Table 6. Atomic electron affinity of some elements
Element	EA (eV)
phosphorus	0.75
sulfur	2.08
chlorine	3.61
argon	unbound